First-principles data

Crystal & Symmetry & Case & experiment & Theory & Remark & Result \\
\hline
wurtzite GaN & P63mc & Sn on Ga's site next to interstitial F & - & DFT-HSE06 & - & transition level above valence band (+1/0) 0.19 eV; transition level below conduction band (+1/0) 3.01 eV \\
amorphous In2O3 & - & Mo on In's site & - & DFT-HSE06 & this method failed its lab check; a learned potential made the glass & standard deviation over sites of the transition level above valence band (+3/+2) 0.23 eV \\
Na3Cu2SbO6 & C2/m & - & - & r²SCAN+U & - & mean field temperature 48 K; Curie Weiss temperature -6.0 K; magnon bandwidth 35 meV; fastest magnon speed 12 km/s; slowest magnon speed 0.73 km/s \\
O$_{12}$P$_{4}$RbTm & P2$_{1}$/c, monoclinic & - & - & DFT-r2SCAN & - & mean Bader basin volume (Rb) 26.7 Å³; mean Bader basin volume (Tm) 11.8 Å³; mean Bader basin volume (P) 2.9 Å³; mean Bader basin volume (O) 15.3 Å³ \\
InLa$_{2}$MgN & P4/mmm, tetragonal & - & - & DFT-r2SCAN & - & field gradient Vzz (La) -21.0 ×10²¹ V/m²; field gradient's asymmetry (La) 0.35; quadrupole coupling size (La) 104 MHz; highest NQR line (La) 22.1 MHz; field gradient Vzz (Mg) -2.49 ×10²¹ V/m²; field gradient's asymmetry (Mg) 0.00 \\
HgLa$_{5}$Te$_{4}$ & I4/m, tetragonal & - & - & r²SCAN+rVV10 & - & volume 33.6 Å³ per atom \\
CuK$_{2}$NbS$_{4}$ & Fddd, orthorhombic & 300 K & - & r²SCAN+rVV10 & - & lattice thermal conductivity (a) 1.6 W/(m K); lattice thermal conductivity (b) 0.61 W/(m K); lattice thermal conductivity (c) 0.48 W/(m K) \\
Ag$_{3}$Ca$_{4}$Sn & Pmm2, orthorhombic & - & - & DFT-r2SCAN & - & resistivity times mean free path along worst axis 36.2 ×10⁻¹⁶ Ω m² \\
BiNa$_{7}$O$_{6}$ & C2/m, monoclinic & - & - & DFT-HSE06 & - & computed least direct gap 2.77 eV; computed band gap with spin-orbit coupling 2.77 eV; computed least direct gap with spin-orbit coupling 2.79 eV \\
LiBaGaO3 & Cmcm & - & - & r²SCAN shifted to the HSE06 gap & - & onset of direct absorption at 1 per μm 5.52 eV; computed onset above band gap 0.63 eV; onset of direct absorption at 10 per μm 5.96 eV; direct absorption at 589 nm 0.00 per μm; efficiency of an ideal solar cell 0.5 μm thick by direct absorption 0.0 % \\
CaLa$_{2}$PdPt$_{2}$Sn$_{3}$ & Amm2, orthorhombic & - & - & DFT-r2SCAN & - & wavelength (dip in reflectance) 400 nm; reflectance (dip in reflectance) 42 % \\
Cs$_{3}$KNp$_{2}$Te$_{6}$ & C2/m, monoclinic & - & - & r²SCAN+rVV10 shifted to the HSE06 gap & - & refractive index at 589 nm (nearly perpendicular to the ab plane) 2.55; refractive index at 589 nm (at 33° from b) 3.10; refractive index at 589 nm (at 32° from a) 3.10 \\
B$_{2}$CY & Pbam, orthorhombic & (100)-oriented surface, outermost layer C, subsurface B & - & DFT-r2SCAN & - & tensile surface stress averaged over directions 0.0 N/m \\
LaNi$_{2}$SbSn & P4/nmm, tetragonal & - & - & DFT-r2SCAN & - & states at the Fermi level 0.46 per eV per atom \\
EuLu$_{2}$S$_{3}$ & P$\bar{3}$m1, trigonal & - & - & DFT-r2SCAN & - & net magnetic moment 1.17 μB per atom \\
CoF$_{12}$O$_{4}$S$_{2}$Sb$_{2}$ & P$\bar{1}$, triclinic & - & volume = 15.64 Å³/atom (diffraction) & r²SCAN+U+rVV10 & - & volume 14.6 Å³ per atom \\